Calculated properties

compound, space group, system, theory, result, experiment
zincblende boron arsenide, -, -, DFT (LDA), calculated minimum direct band gap 3.337 eV, "smallest direct gap = 4.12 eV (298 K, ellipsometry)"
antiperovskite La3SnC, -, -, BEEF-vdW, net magnetization 0.00 μB/atom, -
trigonal RuTcCl6, P-31m, -, r2SCAN+rVV10, theoretical density 3.64 g/cm^3; cohesion energy 3.57 eV atom⁻¹, -
calcium metaborate-I, -, -, DFT-r2SCAN, static dielectric constant 7.3, -
cubic TaOs3, Pm-3m, -, DFT-PBE, net magnetization 0.00 μB/atom, -
hexagonal Sc3CuAu2In3, P-62m, -, DFT-r2SCAN, ΔE_f -0.68 eV atom⁻¹, -
sinoite (disilicon dinitride oxide), -, uniaxial strain ∥ [010]: +2%, DFT-PBEsol, V/N 12.2 Å³ per atom, unstrained Si2N2O (Cmc21): volume = 11.81 Å³/atom (diffraction)
monoclinic K4TiSiS6, Cm, "gap: HSE06, wavelength: 589, thickness: 500", DFT-r2SCAN, calculated Kane energy at the minimum direct band gap 0.01 eV, -
chalcopyrite copper aluminum diselenide(110) slab, -, 6.0 Å thin film, DFT-PBE, ⟨d_NN⟩ 2.376 Å; extent of the slab's atomic coordinates along the surface normal 4.642 Å; smallest interatomic separation 2.337 Å, -
cubic NaPd, Fd-3m, -, DFT-r2SCAN, average v_F 5.103 10⁵ m/s; direction-averaged Drude plasma frequency 4.476 eV; directionally averaged resistivity–mean free path product 15.64 10⁻¹⁶ Ω m², -
orthorhombic LiCrF4, Cmmm, -, DFT-HSE06, ΔE_f -3.06 eV atom⁻¹, -
orthorhombic ZrCoB4, Cmmm, -, DFT-r2SCAN, net magnetization 0.00 μB/atom, -
hexagonal Co2OS, P-6m2, under 10 GPa, PET-OMat-S (machine-learned potential), wavenumber of the lowest-lying optical phonon at the Brillouin zone centre (negative if imaginary) 150.0 cm^-1, -
ThTi2O6, C2/m, -, r2SCAN+rVV10, highest Γ-point phonon frequency without LO–TO splitting 769 cm^-1; wavenumber of the most intense Raman band in the 120–400 cm⁻¹ region 121 cm^-1; absolute Raman efficiency of the dominant line in the 120–400 cm⁻¹ window 976.3 10⁻⁹ per cm and steradian; total Raman scattering efficiency in the 120–400 cm⁻¹ range (excluding LO modes) 2253.2 10⁻⁹ per cm and steradian; area of the dominant Raman band in the 120–400 cm⁻¹ window normalised to the whole-spectrum area 28 %, "highest zone-centre phonon = 765 cm⁻¹ (brannerite (monoclinic), ceramic, Raman spectroscopy)"
tetragonal MgZr2In7, P4/m, -, DFT-r2SCAN, bulk modulus B 74 GPa, -
monoclinic CaSbO2I, P21/m, -, DFT-r2SCAN, ΔE_f -1.98 eV atom⁻¹, -